Within r²SCAN, ThCr2Si2-type BaRh2As2 (I4/mmm) is found to have a heat capacity at 50 K and constant volume of 45.0 J/(mol K), a heat capacity at 100 K and constant volume of 85.5 J/(mol K), a heat capacity at 200 K and constant volume of 112.0 J/(mol K), a heat capacity at 298 K and constant volume of 118.5 J/(mol K), a heat capacity at 600 K and constant volume of 123.0 J/(mol K) and a heat capacity at 1000 K and constant volume of 124.0 J/(mol K). As measured, it has a heat capacity of 120 J/(mol K) (tetragonal ThCr2Si2 type, 300 K, heat capacity).
CuMg2V2O8 (P21/c) was studied in r²SCAN, where its heat capacity at 50 K and constant volume equals 22 J/(mol K), its heat capacity at 100 K and constant volume equals 84 J/(mol K), its heat capacity at 200 K and constant volume equals 183 J/(mol K), its heat capacity at 298 K and constant volume equals 235 J/(mol K), its heat capacity at 600 K and constant volume equals 294 J/(mol K) and its heat capacity at 1000 K and constant volume equals 312 J/(mol K).